DFT results

1. TaMoB (space group Cmcm): r²SCAN E_above_hull 42 meV/atom, cohesive energy of the solid 7.19 eV atom⁻¹, total density of states (TDOS) at E$_F$ 0.34 per eV per atom, bare linear specific-heat coefficient γ$_b$ 2.37 mJ/(mol K²), crystal density 12.47 g cm⁻³, spin-orbit-corrected formation energy per atom -0.602 eV atom⁻¹
2. PtTe (space group R-3m): r2SCAN+rVV10 E_above_hull 0.0 meV/atom, cohesive energy of the solid 4.68 eV atom⁻¹, total density of states (TDOS) at E$_F$ 0.44 per eV per atom, bare linear specific-heat coefficient γ$_b$ 2.10 mJ/(mol K²), crystal density 11.69 g cm⁻³, spin-orbit-corrected formation energy per atom -0.340 eV atom⁻¹ [lab value: Sommerfeld coefficient 3 mJ/(mol K²) (from 0.63 to 2.3 K, from the heat capacity, on a single crystal)]
3. Ta3W2Mo3 (space group Immm): r²SCAN E_above_hull 0.0 meV/atom, cohesive energy of the solid 7.27 eV atom⁻¹, total density of states (TDOS) at E$_F$ 0.44 per eV per atom, bare linear specific-heat coefficient γ$_b$ 8.24 mJ/(mol K²), crystal density 15.13 g cm⁻³, spin-orbit-corrected formation energy per atom -0.183 eV atom⁻¹
4. Ba2AuAs2 (space group C2/m): r2SCAN+rVV10 E_above_hull 54 meV/atom, cohesive energy of the solid 3.99 eV atom⁻¹, total density of states (TDOS) at E$_F$ 0.04 per eV per atom, bare linear specific-heat coefficient γ$_b$ 0.50 mJ/(mol K²), crystal density 7.02 g cm⁻³, spin-orbit-corrected formation energy per atom -1.118 eV atom⁻¹
5. Ca$_2$Ag$_4$Al$_5$ (space group Immm): r²SCAN E_above_hull 61 meV/atom, cohesive energy of the solid 3.29 eV atom⁻¹, total density of states (TDOS) at E$_F$ 0.32 per eV per atom, bare linear specific-heat coefficient γ$_b$ 8.2 mJ/(mol K²), crystal density 4.81 g cm⁻³
6. ZrCoAl (space group Pnma): r²SCAN E_above_hull 43 meV/atom, cohesive energy of the solid 5.15 eV atom⁻¹, total density of states (TDOS) at E$_F$ 0.65 per eV per atom, bare linear specific-heat coefficient γ$_b$ 4.62 mJ/(mol K²), crystal density 6.29 g cm⁻³
7. KCuMnS$_3$ (space group P2$_1$/m): r²SCAN E_above_hull 15 meV/atom, cohesive energy of the solid 3.68 eV atom⁻¹, total density of states (TDOS) at E$_F$ 0.28 per eV per atom, bare linear specific-heat coefficient γ$_b$ 3.96 mJ/(mol K²), crystal density 3.46 g cm⁻³
8. Ca4SiP (space group P4/mmm): r²SCAN E_above_hull 17 meV/atom, cohesive energy of the solid 3.55 eV atom⁻¹, total density of states (TDOS) at E$_F$ 0.42 per eV per atom, bare linear specific-heat coefficient γ$_b$ 5.88 mJ/(mol K²), crystal density 2.14 g cm⁻³